Q: What does r²SCAN+rVV10 give for ScPd2Ga (Fm-3m)?
A: The K0 is 148 GPa.

Task: estimate the r²SCAN+U result for CsV2O5 (P2_1/c, No. 14).
Answer: K0 28 GPa

Task: estimate the GGA-PBEsol result for tricopper silicide (Cu3Si) (I4/mmm, No. 139).
Answer: K0 167 GPa

Task: estimate the r²SCAN result for In2Si2O7 (Fd-3m).
Answer: K0 263 GPa

Task: estimate the r²SCAN+rVV10 result for BaAg2InTe4 (I-42m).
Answer: K0 38 GPa

Task: estimate the r²SCAN result for BaAgAu2Ga2 (P-3m1, No. 164).
Answer: K0 69 GPa

Task: estimate the r²SCAN result for Mg6Rh5Cu (Immm, No. 71).
Answer: K0 119 GPa

Task: estimate the r²SCAN result for MnRhPdAl (I-4m2, No. 119).
Answer: K0 178 GPa

Q: What does r²SCAN give for Sm2PdGa12 (P4/nbm, No. 125)?
A: The K0 is 82 GPa.

Task: estimate the SevenNet-0 (machine-learned potential) result for UAg2Ge2 (I4/mmm, No. 139).
Answer: K0 82 GPa

Task: estimate the MACE-MPA-0 (machine-learned potential) result for YPtNi (Imma, No. 74).
Answer: K0 133 GPa

Task: estimate the r²SCAN+U+rVV10 result for FeTiSbO6 (P4_2nm, No. 102).
Answer: K0 221 GPa

Q: What does r²SCAN give for La3Pd4Zn4 (Immm, No. 71)?
A: The K0 is 86 GPa.

Q: What does HSEsol+SOC give for CaSF (C2/m, No. 12)?
A: The K0 is 53 GPa.

Q: What does r²SCAN+rVV10 give for rubidium germanium bromide (RbGeBr3) (R3m, No. 160)?
A: The K0 is 14 GPa.

Task: estimate the optB88-vdW result for zinc blende indium(III) arsenide.
Answer: K0 50 GPa
When InAs (F-43m) is measured, the bulk modulus is 57.9 GPa (from measured elastic constants).

Task: estimate the r²SCAN result for Th5FePd14 (C2/m).
Answer: K0 140 GPa

Task: estimate the SevenNet-0 (machine-learned potential) result for BAl2P2As (P3m1, No. 156).
Answer: K0 87 GPa

Task: estimate the r²SCAN result for Pt2BiTe (P-6m2).
Answer: K0 123 GPa

Q: What does r²SCAN+rVV10 give for Cs4MgI6 (Im-3m, No. 229)?
A: The K0 is 8 GPa.

Q: What does r²SCAN give for potassium plumbate (K2PbO3) (P6_3/mcm, No. 193)?
A: The K0 is 69 GPa.

Q: What does r²SCAN give for MgNb2O4 (Pnnm, No. 58)?
A: The K0 is 178 GPa.

Q: What does r²SCAN give for Cu5Ga2Al3O10 (R-3m, No. 166)?
A: The K0 is 183 GPa.

Task: estimate the r²SCAN result for Zr5CP3 (P6_3/mcm, No. 193).
Answer: K0 160 GPa